| composition | cell volume V [Å³], measured |
|---|---|
| C6H12PON3 (R3m, hexagonal axes, 69 atoms per cell, diffraction) | 544 |
| ThP (Fm-3m, Z = 4, diffraction) | 197 |
| LaNi5Si3 (Cmcm, Z = 4, single crystal, 295 K, single-crystal X-ray diffraction) | 509 |
| Pt3In7 (D8f, Im-3m, 40 atoms per cell) | 836 |
| C7H6S5 (P-1, 36 atoms per cell, 291 K, diffraction) | 503 |
| LaTaO4 (Cmc21, 24 atoms per cell, diffraction) | 329 |
| BaTb2Te4 (Pnma, 28 atoms per cell, diffraction) | 986 |
| NbSiRh (Pnma, Z = 4, diffraction) | 174 |
| K2Ni(SeO3)2 (R-3m, hexagonal axes, 33 atoms per cell) | 482 |
| La3Si6N11 (P4bm, Z = 2) | 502 |
| BaTaS3 (2H-BaNiO3 type, P63/mmc, 10 atoms per cell) | 233 |
| Cu3P (P-3c1, Z = 6, diffraction) | 309 |